Calculated properties

crystal  space group  system  functional  remark  result  measured
Ba2YInO5  Cmc21  at 600 K  r2SCAN meta-GGA  -  median speed (heat carriers along the best direction) 1.7 km/s; median lifetime (heat carriers along the best direction) 1.9 ps  -
Ba1 Fe1 O6 Te1  C2  -  r2SCAN meta-GGA  -  magnetic moment 0.00 μB/atom  -
Li2AgBiBr6  R3  +2% biaxial strain in the (0001) plane  PBEsol+D3(BJ)  -  theoretical smallest direct gap 2.612 eV  -
anatase TiO2  I41/amd  interstitial N  DD-RSH-CAM  -  transition level above valence band (+5/+3) 2.09 eV; transition level below conduction band (+5/+3) 2.56 eV; transition level above valence band (+3/+2) 2.71 eV  -
Zn4S3Se  P-4m2  at 16 GPa  Stillinger-Weber (force field)  -  lowest optical phonon at the zone centre (negative if imaginary) 98.12 cm⁻¹  -
Be4ZnSiC4  P-4m2  (114) surface  r2SCAN meta-GGA  -  work function 4.55 eV  -
amorphous Si66Y28Mg6 oxynitride with 42% N  -  -  r2SCAN+rVV10  a learned potential made the glass  density 3.595 g/cm³; Young's modulus 132.630 GPa; mean coordination of the cations 4.761; mean bond length 1.969 Å; formation energy -2.392 eV/atom  -
O4 Sb1 Tl1  P2/c  -  r2SCAN meta-GGA  -  shear modulus 52 GPa; Young's modulus 139 GPa  -
Co6 Fe1 Ga3  P21/m  -  r2SCAN meta-GGA  -  site moments (Fe) 3.04 μB  -
Cs3Rb2TlCl6  C2/m  -  r2SCAN+rVV10  -  electron effective mass 0.78 m_e  -
rocksalt praseodymium arsenide  -  -  r2SCAN+rVV10  -  volume 27.9 Å³/atom  volume 26.96 Å³/atom (diffraction)
La4 Pt1 S1 Te2(100) slab  P2/m  top layer a half layer of TeS, then La  r2SCAN+rVV10  -  tensile surface stress averaged over directions -0.3 N/m  -
Ti3Sn7O20  Cmmm  interstitial H  r2SCAN with HSE06 band edges  further charges may be stable  transition level above valence band (+1/0) 3.18 eV; transition level below conduction band (+1/0) 0.52 eV  -
Al5 As3 P1 Sb1  Imm2  ordered Imm2 structure with 20% unlike-atom pairs  GFN1-xTB (tight binding)  -  volume 22.2 Å³/atom  -
Au1 La1 Se3 Sr1  Cmcm  -  r2SCAN and r2SCAN+rVV10  -  static dielectric constant 17.4  -
Mg2NiGa6  C2/m  -  r2SCAN meta-GGA  -  states at the Fermi level 0.32 per eV per atom  -
I-42m Zr3GeO8(101) on Fm-3m Li2Te(110)  -  -  r2SCAN+rVV10 with HSE06 band edges  -  valence offset (film less substrate) -3.03 eV; conduction offset (film less substrate) -0.24 eV  -
Mg1 Ti5  P-6m2  pressure: 15 GPa  r2SCAN+D3(BJ)-ATM  -  density of states within about 0.2 eV of the Fermi level 0.793 states/eV per atom  -
O2 Sc6 Si1 Sn1  Fm-3m  -  HSE12s  -  theoretical band gap 0.00 eV  -
Mn1 Na2 Se4 V1  P2/m  -  r2SCAN meta-GGA  -  field gradient Vzz (Mn) -1.09 ×10²¹ V/m²; field gradient's asymmetry (Mn) 0.89; quadrupole coupling size (Mn) 8.67 MHz; highest NQR line (Mn) 2.34 MHz; field gradient Vzz (V) 4.57 ×10²¹ V/m²; field gradient's asymmetry (V) 0.90  -
C16H19I3N2  C2/m  -  r2SCAN+rVV10  -  nearest neighbours (C–H) 1.08 Å; nearest neighbours (C–C) 1.36 Å; nearest neighbours (C–N) 1.36 Å; nearest neighbours (I–I) 2.92 Å  -
Cd4 Ge1 Se6  Cc  -  r2SCAN+rVV10  -  elastic constant (C11) 60.9 GPa; elastic constant (C12) 29.2 GPa; elastic constant (C13) 23.1 GPa; elastic constant (C22) 59.5 GPa; elastic constant (C23) 24.7 GPa; elastic constant (C33) 65.9 GPa  -
CaPd2Zn9  I41/amd  -  r2SCAN meta-GGA  -  states at the Fermi level per eV per atom of its element (Ca 3d) 0.78; states at the Fermi level per eV per atom of its element (Pd 4d) 0.22; states at the Fermi level per eV per atom of its element (Zn 3d) 0.009  -
Au2 La1 Si2  I4/mmm  -  r2SCAN meta-GGA  -  rms displacement along one axis at 0 K (La) 0.035 Å; rms displacement along one axis at 0 K (Au) 0.037 Å; rms displacement along one axis at 0 K (Si) 0.051 Å  -
BaV2O6  C2/m  -  r2SCAN meta-GGA  -  electron mass (along b) 1.5 m_e; electron mass (at 9° from [101]) 4.9 m_e; electron mass (at 19° from [10−1]) 26 m_e  -
Co13 Ni16  I-43m  -  r2SCAN meta-GGA  -  volume 10.8 Å³/atom  -
Ag5 B2 F12  P-1  -  r2SCAN shifted to the HSE06 gap  -  refractive index at 589 nm (at 40° from a) 1.78; refractive index at 589 nm (at 17° from b) 2.16; refractive index at 589 nm (at 23° from c) 2.38  -
Co1 Ni1 Rh1 Ti1  Pmmm  -  r2SCAN meta-GGA  -  unscreened plasma energy of free electrons 4.34 eV; least unscreened plasma energy over polarisations 4.06 eV; lowest plasmon 10.50 eV; sunlight absorbed by an opaque piece 38 %; daylight through a 10 nm film 8 %; width of hyperbolic range 0.00 eV  -
Bi3 O11 V3  R-3  -  r2SCAN meta-GGA  -  magnetic moment 0.12 μB/atom  -
Au1 Ga1 S2  Cc  -  r2SCAN meta-GGA  signs depend on the cell's orientation  piezoelectric strain coefficient (d31) 0.4 pC/N; piezoelectric strain coefficient (d32) 2.7 pC/N; piezoelectric strain coefficient (d33) -1.9 pC/N; piezoelectric strain coefficient (d35) -1.2 pC/N  -
MgPtZn2  I4/mmm  -  DFT (PBEsol)  -  formation energy -0.50 eV/atom  -
FePd3  P4/mmm  -  r2SCAN meta-GGA  -  density of states within about 0.4 eV of the Fermi level 0.849 states/eV per atom; highest zone-centre vibration of the computed cell 222.6 cm⁻¹; largest spin moment on one atom 3.638 μB  FePd3 (Cu3Au type, Pm-3m): ordered moment 3.1 μB (for Fe, atomically ordered, neutron diffraction)